1. olivine-type CaYGaO4 (No. 62): a hybrid's calculation of manganese's light (HSE06 ΔSCF on r²SCAN+U's structure, scaled to measurement) energy of Mn²⁺'s emission 2.27 eV
2. Mg(BF4)2 (magnesium tetrafluoroborate) (No. 12): a hybrid's calculation of manganese's light (HSE06 ΔSCF on r²SCAN+U's structure, scaled to measurement) energy of Mn²⁺'s emission 2.32 eV
3. wolframite-type magnesium tungsten oxide (No. 13): a hybrid's calculation of manganese's light (HSE06 ΔSCF on r²SCAN+U's structure, scaled to measurement) energy of Mn²⁺'s emission 1.782 eV
4. Li2MgF4 (No. 91), ion: Mn2+: a hybrid's calculation of manganese's light (HSE06 ΔSCF on r²SCAN+U's structure, scaled to measurement) energy of Mn²⁺'s emission 1.99 eV